Ca₂GeBr₆ in P-31m, No. 162 (temp. 300 K) was studied in r2SCAN+rVV10, where its a-axis lattice thermal conductivity equals 1.8 W m⁻¹ K⁻¹, its phonon thermal conductivity along b equals 1.8 W m⁻¹ K⁻¹ and its lattice thermal conductivity along the c axis equals 0.51 W m⁻¹ K⁻¹. Within r²SCAN, RuCo in Pmma, No. 51 (temp. 300 K) (remark: metallic, and in good metals electrons carry most of the heat; the lattice part leaves out scattering by electrons, so may be too high) is found to have an a-axis lattice thermal conductivity of 24 W m⁻¹ K⁻¹, a phonon thermal conductivity along b of 18 W m⁻¹ K⁻¹ and a lattice thermal conductivity along the c axis of 17 W m⁻¹ K⁻¹. Within r²SCAN, Gd₃WO₉B in P6₃, No. 173 (temp. 300 K) is found to have a lattice thermal conductivity κ_L of 2.7 W m⁻¹ K⁻¹, a k_L (no isotope scattering) of 2.7 W m⁻¹ K⁻¹, a lattice thermal conductivity at a grain size of 100 nm of 2.0 W m⁻¹ K⁻¹, a lattice thermal diffusivity α_L of 1.1 mm²/s, a ρc_v of 2.47 MJ/(m³ K) and a heat-capacity-weighted anharmonic linewidth (% of frequency) of 2.6. Bi₂SrBa₂ in P-3m1, No. 164 (temp. 300 K) was studied in r2SCAN+rVV10, where its lattice thermal conductivity κ_L equals 0.91 W m⁻¹ K⁻¹, its k_L (no isotope scattering) equals 0.92 W m⁻¹ K⁻¹, its lattice thermal conductivity at a grain size of 100 nm equals 0.67 W m⁻¹ K⁻¹, its lattice thermal diffusivity α_L equals 0.98 mm²/s, its ρc_v equals 0.93 MJ/(m³ K) and its heat-capacity-weighted anharmonic linewidth (% of frequency) equals 3.2. Within r2SCAN+U, CsFe3(SeO3)2F6 in P-3m1 (at 300 K) is found to have an a-axis lattice thermal conductivity of 3.0 W m⁻¹ K⁻¹, a phonon thermal conductivity along b of 3.0 W m⁻¹ K⁻¹ and a lattice thermal conductivity along the c axis of 0.51 W m⁻¹ K⁻¹. Within r²SCAN, Ba4Sn3O10 in I4/mmm (at 300 K) is found to have an a-axis lattice thermal conductivity of 6.4 W m⁻¹ K⁻¹, a phonon thermal conductivity along b of 6.4 W m⁻¹ K⁻¹ and a lattice thermal conductivity along the c axis of 3.2 W m⁻¹ K⁻¹. Within r²SCAN, Y₂SiO₄S in Pbcm, No. 57 (temp. 300 K) is found to have an a-axis lattice thermal conductivity of 3.0 W m⁻¹ K⁻¹, a phonon thermal conductivity along b of 5.3 W m⁻¹ K⁻¹ and a lattice thermal conductivity along the c axis of 3.2 W m⁻¹ K⁻¹. CuBSeS in Cc, No. 9 (temp. 600 K) was studied in r²SCAN, where its a-axis lattice thermal conductivity equals 3.7 W m⁻¹ K⁻¹, its phonon thermal conductivity along b equals 3.3 W m⁻¹ K⁻¹ and its lattice thermal conductivity along the c axis equals 4.1 W m⁻¹ K⁻¹. HoRbSe₂ in R-3m, No. 166 (temp. 600 K) was studied in r2SCAN+rVV10, where its a-axis lattice thermal conductivity equals 1.9 W m⁻¹ K⁻¹, its phonon thermal conductivity along b equals 1.9 W m⁻¹ K⁻¹ and its lattice thermal conductivity along the c axis equals 1.1 W m⁻¹ K⁻¹. SrBa₂Si₆O₁₂N₂ in P-3, No. 147 (temp. 300 K) was studied in r²SCAN, where its a-axis lattice thermal conductivity equals 3.3 W m⁻¹ K⁻¹, its phonon thermal conductivity along b equals 3.3 W m⁻¹ K⁻¹ and its lattice thermal conductivity along the c axis equals 1.9 W m⁻¹ K⁻¹. Within r²SCAN, Zn₂Ge₂As₃P in C2, No. 5 (temp. 600 K) is found to have a lattice thermal conductivity κ_L of 8.7 W m⁻¹ K⁻¹, a k_L (no isotope scattering) of 8.8 W m⁻¹ K⁻¹, a lattice thermal conductivity at a grain size of 100 nm of 4.5 W m⁻¹ K⁻¹, a lattice thermal diffusivity α_L of 4.7 mm²/s, a ρc_v of 1.86 MJ/(m³ K) and a heat-capacity-weighted anharmonic linewidth (% of frequency) of 1.9. Within r²SCAN, ZnPtF6 in P-31c (at 600 K) is found to have a lattice thermal conductivity κ_L of 2.7 W m⁻¹ K⁻¹, a k_L (no isotope scattering) of 2.7 W m⁻¹ K⁻¹, a lattice thermal conductivity at a grain size of 100 nm of 2.3 W m⁻¹ K⁻¹, a lattice thermal diffusivity α_L of 0.82 mm²/s, a ρc_v of 3.23 MJ/(m³ K) and a heat-capacity-weighted anharmonic linewidth (% of frequency) of 5.9. CoMn3O8 in P63mc (at 300 K) was studied in r2SCAN+U, where its a-axis lattice thermal conductivity equals 33 W m⁻¹ K⁻¹, its phonon thermal conductivity along b equals 33 W m⁻¹ K⁻¹ and its lattice thermal conductivity along the c axis equals 30 W m⁻¹ K⁻¹. Ru₂ZnBa₃O₉ in P-3m1, No. 164 (temp. 600 K) was studied in r²SCAN, where its a-axis lattice thermal conductivity equals 2.4 W m⁻¹ K⁻¹, its phonon thermal conductivity along b equals 2.4 W m⁻¹ K⁻¹ and its lattice thermal conductivity along the c axis equals 2.2 W m⁻¹ K⁻¹. Within r²SCAN, ZnSe in R3m (at 300 K) is found to have a lattice thermal conductivity κ_L of 16 W m⁻¹ K⁻¹, a k_L (no isotope scattering) of 17 W m⁻¹ K⁻¹, a lattice thermal conductivity at a grain size of 100 nm of 7.3 W m⁻¹ K⁻¹, a lattice thermal diffusivity α_L of 9.3 mm²/s, a ρc_v of 1.73 MJ/(m³ K) and a heat-capacity-weighted anharmonic linewidth (% of frequency) of 0.93. In the lab, ZnSe (F-43m) shows a thermal conductivity of 19 W/(m K) (300 K). trirutile MoCr₂O₆ (temp. 600 K) was studied in r2SCAN+U, where its a-axis lattice thermal conductivity equals 9.8 W m⁻¹ K⁻¹, its phonon thermal conductivity along b equals 9.8 W m⁻¹ K⁻¹ and its lattice thermal conductivity along the c axis equals 11 W m⁻¹ K⁻¹. indium oxychloride in Pmmn, No. 59 (temp. 300 K) was studied in r2SCAN+rVV10, where its lattice thermal conductivity κ_L equals 7.7 W m⁻¹ K⁻¹, its k_L (no isotope scattering) equals 7.7 W m⁻¹ K⁻¹, its lattice thermal conductivity at a grain size of 100 nm equals 4.7 W m⁻¹ K⁻¹, its lattice thermal diffusivity α_L equals 4.2 mm²/s, its ρc_v equals 1.83 MJ/(m³ K) and its heat-capacity-weighted anharmonic linewidth (% of frequency) equals 2.1. GaCuKF₆ in P2₁/c, No. 14 (temp. 300 K) was studied in r²SCAN, where its a-axis lattice thermal conductivity equals 1.3 W m⁻¹ K⁻¹, its phonon thermal conductivity along b equals 1.0 W m⁻¹ K⁻¹ and its lattice thermal conductivity along the c axis equals 1.0 W m⁻¹ K⁻¹. CuSn2As3 in Cc (at 600 K) was studied in r2SCAN+rVV10 (remark: metallic, and in good metals electrons carry most of the heat; the lattice part leaves out scattering by electrons, so may be too high), where its a-axis lattice thermal conductivity equals 5.5 W m⁻¹ K⁻¹, its phonon thermal conductivity along b equals 5.2 W m⁻¹ K⁻¹ and its lattice thermal conductivity along the c axis equals 5.4 W m⁻¹ K⁻¹. Within r²SCAN, NiCu₄Si₂S₇ in P1, No. 1 (temp. 600 K) is found to have an a-axis lattice thermal conductivity of 2.5 W m⁻¹ K⁻¹, a phonon thermal conductivity along b of 2.3 W m⁻¹ K⁻¹ and a lattice thermal conductivity along the c axis of 2.4 W m⁻¹ K⁻¹. Within r²SCAN, Al₅P₃S₃ in Pmm2, No. 25 (temp. 600 K) is found to have a lattice thermal conductivity κ_L of 11 W m⁻¹ K⁻¹, a k_L (no isotope scattering) of 11 W m⁻¹ K⁻¹, a lattice thermal conductivity at a grain size of 100 nm of 6.8 W m⁻¹ K⁻¹, a lattice thermal diffusivity α_L of 6.0 mm²/s, a ρc_v of 1.85 MJ/(m³ K) and a heat-capacity-weighted anharmonic linewidth (% of frequency) of 1.3. Within r²SCAN, RhCa₂SbO₆ in P2₁/c, No. 14 (temp. 600 K) is found to have an a-axis lattice thermal conductivity of 3.5 W m⁻¹ K⁻¹, a phonon thermal conductivity along b of 3.6 W m⁻¹ K⁻¹ and a lattice thermal conductivity along the c axis of 3.2 W m⁻¹ K⁻¹. Within r2SCAN+rVV10, SnBaTe₂ in P2₁/c, No. 14 (temp. 300 K) is found to have an a-axis lattice thermal conductivity of 1.0 W m⁻¹ K⁻¹, a phonon thermal conductivity along b of 0.58 W m⁻¹ K⁻¹ and a lattice thermal conductivity along the c axis of 1.3 W m⁻¹ K⁻¹. Within r²SCAN, sodium hexathiohypodiphosphate in C2/m, No. 12 (temp. 300 K) is found to have an a-axis lattice thermal conductivity of 1.2 W m⁻¹ K⁻¹, a phonon thermal conductivity along b of 1.5 W m⁻¹ K⁻¹ and a lattice thermal conductivity along the c axis of 1.4 W m⁻¹ K⁻¹. Within r2SCAN+rVV10, GaRbSbH in P3m1, No. 156 (temp. 300 K) is found to have an a-axis lattice thermal conductivity of 4.1 W m⁻¹ K⁻¹, a phonon thermal conductivity along b of 4.1 W m⁻¹ K⁻¹ and a lattice thermal conductivity along the c axis of 2.5 W m⁻¹ K⁻¹. CoCu₂O₃ in Pmmn, No. 59 (temp. 300 K) was studied in r2SCAN+U, where its a-axis lattice thermal conductivity equals 18 W m⁻¹ K⁻¹, its phonon thermal conductivity along b equals 16 W m⁻¹ K⁻¹ and its lattice thermal conductivity along the c axis equals 8.7 W m⁻¹ K⁻¹. SbBO₄ in I4₁/amd, No. 141 (temp. 600 K) was studied in r²SCAN, where its a-axis lattice thermal conductivity equals 9.9 W m⁻¹ K⁻¹, its phonon thermal conductivity along b equals 9.9 W m⁻¹ K⁻¹ and its lattice thermal conductivity along the c axis equals 12 W m⁻¹ K⁻¹. Within r²SCAN, MgCu₂O₄ in I4₁/amd, No. 141 (temp. 600 K) is found to have an a-axis lattice thermal conductivity of 17 W m⁻¹ K⁻¹, a phonon thermal conductivity along b of 17 W m⁻¹ K⁻¹ and a lattice thermal conductivity along the c axis of 2.8 W m⁻¹ K⁻¹. Within r²SCAN, Pt₂Ba₃O₉ in R-3c, No. 167 (temp. 600 K) (remark: metallic, and in good metals electrons carry most of the heat; the lattice part leaves out scattering by electrons, so may be too high) is found to have an a-axis lattice thermal conductivity of 1.2 W m⁻¹ K⁻¹, a phonon thermal conductivity along b of 1.2 W m⁻¹ K⁻¹ and a lattice thermal conductivity along the c axis of 1.1 W m⁻¹ K⁻¹. Within r²SCAN, HfNd₂S₅ in Pnma, No. 62 (temp. 600 K) is found to have an a-axis lattice thermal conductivity of 1.2 W m⁻¹ K⁻¹, a phonon thermal conductivity along b of 1.9 W m⁻¹ K⁻¹ and a lattice thermal conductivity along the c axis of 1.6 W m⁻¹ K⁻¹. Within r²SCAN, ilmenite-type lithium niobate in R-3, No. 148 (temp. 300 K) is found to have a lattice thermal conductivity κ_L of 2.9 W m⁻¹ K⁻¹, a k_L (no isotope scattering) of 2.9 W m⁻¹ K⁻¹, a lattice thermal conductivity at a grain size of 100 nm of 2.6 W m⁻¹ K⁻¹, a lattice thermal diffusivity α_L of 1.0 mm²/s, a ρc_v of 2.82 MJ/(m³ K) and a heat-capacity-weighted anharmonic linewidth (% of frequency) of 7.5. When LiNbO3 (R3c) is measured, the thermal conductivity is 0.042 W/(cm K) (300 K). Rb3Ru2Cl9 in P63/mmc (at 300 K) was studied in r2SCAN+rVV10, where its lattice thermal conductivity κ_L equals 0.65 W m⁻¹ K⁻¹, its k_L (no isotope scattering) equals 0.66 W m⁻¹ K⁻¹, its lattice thermal conductivity at a grain size of 100 nm equals 0.57 W m⁻¹ K⁻¹, its lattice thermal diffusivity α_L equals 0.42 mm²/s, its ρc_v equals 1.52 MJ/(m³ K) and its heat-capacity-weighted anharmonic linewidth (% of frequency) equals 4.3.